{"formula": "Mg2Pt3O8", "sg": "C2/m", "case": "at 300 K", "xc": "r2SCAN meta-GGA", "median mean free path of heat carriers [nm]": 130, "median group speed of heat-conducting phonon modes [km/s]": 2.9, "κ-weighted median phonon relaxation time [ps]": 36}
{"formula": "Y2FeIrGa4", "sg": "Amm2", "case": "neutral Fe-on-Ga antisite (next to 1 Fe, 1 Ga and 2 Ir), 32-atom cell", "xc": "r²SCAN+rVV10", "remark": "not the ground state", "density of states N(E) averaged over approximately EF ± 0.4 eV [states/eV per atom]": 0.523, "degree of spin polarisation around EF [%]": -14.63, "cell spin magnetic moment [μB]": 13.58, "largest atomic spin magnetic moment [μB]": 3.108}
{"formula": "HfZrNb2Sn2", "sg": "I4mm", "case": "Ga substituting for Sn (next to 4 Hf, 4 Nb and 1 Zr), 1 in 10", "xc": "HISS", "density of states N(E) averaged over approximately EF ± 0.4 eV [states/eV per atom]": 0.433}
{"formula": "Nb2Co2In", "sg": "P4/mbm", "xc": "r2SCAN meta-GGA", "E_form [eV atom⁻¹]": -0.1}
{"formula": "Na5Co2O5", "sg": "C2/c", "xc": "r2SCAN meta-GGA", "Néel point [K]": 55, "mean-field ordering temperature [K]": 322, "θCW [K]": -69, "maximum spin-wave velocity [km/s]": 9.3}
{"formula": "ZnHfN2", "sg": "P3m1", "xc": "r²SCAN+rVV10", "ρ_calc [g/cm3]": 9.44, "energy relative to the most stable decomposition products [meV atom⁻¹]": -66, "cohesive energy Ec [eV atom⁻¹]": 5.72}
{"formula": "SrBe2AsP", "sg": "I4mm", "xc": "HSE06 hybrid DFT", "computed VBM–CBM gap [eV]": 1.3}
{"formula": "PbMgCd2TeSSe2", "sg": "P1", "xc": "PBEsol+SOC", "remark": "doubtful: it includes the strain energy of another functional's geometry", "E_form [eV atom⁻¹]": -0.6}
{"formula": "Hf2V3Pt", "sg": "R-3m", "case": "+1.5% uniaxial strain along [0001]", "xc": "HSEsol+SOC", "computed VBM–CBM gap [eV]": 0.0}
{"formula": "Cu2BeSnSe4", "sg": "I-4", "case": "holes", "xc": "r²SCAN with spin–orbit coupling", "remark": "The undoped crystal's own electrons and holes change the coefficient by 10 μV/K or more up to 10¹⁸ per cm³ at 600 K and up to 10¹⁹ at 900 K, and the second set's often at heavier doping and lower temperature too. Those values, of which some even have their sign reversed, hang on the gap, and on giving electrons and holes the same relaxation time. r2SCAN usually makes a gap too narrow. HSE06 gives these bands a gap of 1.12 eV", "Seebeck coefficient at 900 K and a carrier concentration of 1e+18 cm⁻³ [μV K⁻¹]": -141, "Seebeck coefficient at 900 K and a carrier concentration of 1e+19 cm⁻³ [μV K⁻¹]": 158, "Seebeck coefficient at 900 K and a carrier concentration of 1e+20 cm⁻³ [μV K⁻¹]": 342, "Seebeck coefficient at 900 K and a carrier concentration of 1e+21 cm⁻³ [μV K⁻¹]": 171}
{"formula": "C11H15ClN2O3S", "sg": "P-1", "xc": "r²SCAN with spin–orbit coupling", "valence-band spin-splitting energy [meV]": 0.00, "spin-splitting parameter α of the valence band [eV Å]": 0.00, "spin-orbit-induced spin splitting in the conduction band [meV]": 0.00, "k-linear conduction-band spin-splitting coefficient [eV Å]": 0.00}
{"formula": "Nb2Co3Ge", "sg": "P63/mmc", "xc": "r²SCAN with spin–orbit coupling", "orbital magnetic moment of niobium with spins along c [μB]": -0.010, "orbital magnetic moment of cobalt with spins along c [μB]": 0.068, "Co orbital moment for magnetization along the a axis [μB]": 0.084}
{"formula": "Nb2Te3", "sg": "P21/m", "xc": "HSE06 hybrid DFT", "computed VBM–CBM gap [eV]": 0.0}
{"formula": "Rb2PdF5", "sg": "P4/mmm", "xc": "r2SCAN meta-GGA", "electron DOS mass mde [mₑ]": 7.2, "effective DOS Nc (T = 300 K) [cm^-3]": 4.9e+20, "CB1–CB2 separation within the CBM spin channel [eV]": 0.00, "hole mass [mₑ]": 0.52, "density-of-states mass md* for holes [mₑ]": 6.5, "effective density of states in the valence band at 300 K [cm^-3]": 4.2e+20}
{"formula": "TlAg2CaCl8", "sg": "P2/m", "xc": "r²SCAN+rVV10", "cell volume per atom [Å³ per atom]": 26}
{"formula": "GdPdIn", "sg": "P-62m", "xc": "r2SCAN meta-GGA", "ħω_p [eV]": 3.77, "vF,rms [×10⁵ m/s]": 4.84, "interconnect figure of merit ρλ [×10⁻¹⁶ Ω m²]": 18.3, "minimum plasma frequency [eV]": 3.20, "largest principal value of ωp [eV]": 4.70, "ρ0λ along the best axis [×10⁻¹⁶ Ω m²]": 11.7}
{"formula": "LuBi3O6", "sg": "R-3", "xc": "r2SCAN meta-GGA", "elastic stiffness C15 [GPa]": -4.8}
{"formula": "SiSb2", "sg": "Pbam", "xc": "r²SCAN+rVV10", "effective hole mass parallel to a [mₑ]": 0.23, "mh* along c [mₑ]": 0.59, "mh* (∥ b) [mₑ]": 0.75}
{"formula": "Ca2Ni12As7", "sg": "P-6", "xc": "DFT (PBEsol)", "root-mean-square Fermi velocity [×10⁶ m/s]": 0.21, "electron–phonon coupling-weighted log-average phonon energy ħω_log [meV]": 14, "root-mean-square phonon energy ħω_2 weighted by electron–phonon coupling [meV]": 18, "EPC constant λ × second moment of the phonon energy ⟨ω²⟩ [meV²]": 140, "phonon energy at 50% of the integrated e-ph coupling strength λ [meV]": 14, "energy of the highest-frequency phonon mode [meV]": 38}
{"formula": "CaBe2Ge2-type GdIr2Si2", "xc": "r2SCAN meta-GGA", "abs(m_spin) on Gd (SOC) [μB]": 7.05}
{"formula": "Sc11Nb3O24", "sg": "P1", "case": "Er on the Sc site, site 1a at 0.04 0.39 0.57, in the growth that favours it most", "xc": "r²SCAN with HSE06 band edges", "remark": "further charges may be stable", "defect formation energy at mid-gap [eV]": 0.56}
{"formula": "Rh5Cd", "sg": "P4/mmm", "case": "-1.2% uniaxial strain along [110]", "xc": "PET-OMAD-S (machine-learned potential)", "remark": "without LO-TO splitting", "maximum zone-center phonon frequency (no LO-TO splitting) [1/cm]": 237}
{"formula": "Ca3LaY3O9", "sg": "R3", "xc": "r2SCAN meta-GGA", "static εr": 17}
{"formula": "LuTaN2", "sg": "P63/mmc", "xc": "r²SCAN+SOC", "cell volume per atom [Å³ per atom]": 12}
{"formula": "rutile NbO2", "xc": "r2SCAN meta-GGA", "density of states N(E) averaged over approximately EF ± 0.2 eV [states/eV per atom]": 0.469}
{"formula": "Zr2.25Ti0.75Si", "sg": "P42/n", "case": "random alloy", "xc": "r2SCAN meta-GGA", "E_form [eV atom⁻¹]": -0.5}
{"formula": "ZrCu6Si2", "sg": "P4/mmm", "xc": "r2SCAN meta-GGA", "real part ε1 of the complex permittivity for 633 nm light": -3.4, "ε″(633 nm)": 11}
{"formula": "Zr2SnS2Se4", "sg": "P3m1", "case": "+1.2% uniaxial strain along [11-20]", "xc": "rVV10", "lowest Γ-point phonon frequency excluding acoustic modes (imaginary reported as negative) [1/cm]": 21.16}
{"formula": "MnFeGa", "sg": "P63/mmc", "xc": "r2SCAN meta-GGA", "misfit strain for the best simple lattice match to Si(001) [%]": 12.6}
{"formula": "L12 TiCo3", "sg": "Pm-3m", "case": "-1.2% biaxial strain in the (111) plane", "experiment": "unstrained TiCo3 (Pm-3m): volume = 11.38 Å³/atom (diffraction)", "xc": "DFT (PBEsol)", "cell volume per atom [Å³ per atom]": 11}
{"formula": "LaTiNbO6", "sg": "C2", "xc": "r2SCAN meta-GGA", "Fröhlich coupling constant α for electrons": 5.48, "polaronic binding energy of a conduction electron [meV]": 427, "effective longitudinal optical phonon frequency [meV]": 72}
{"formula": "Ti3VAl2", "sg": "Cmmm", "xc": "r²SCAN with spin–orbit coupling", "spin magnetization μ₀M [T]": 0.10}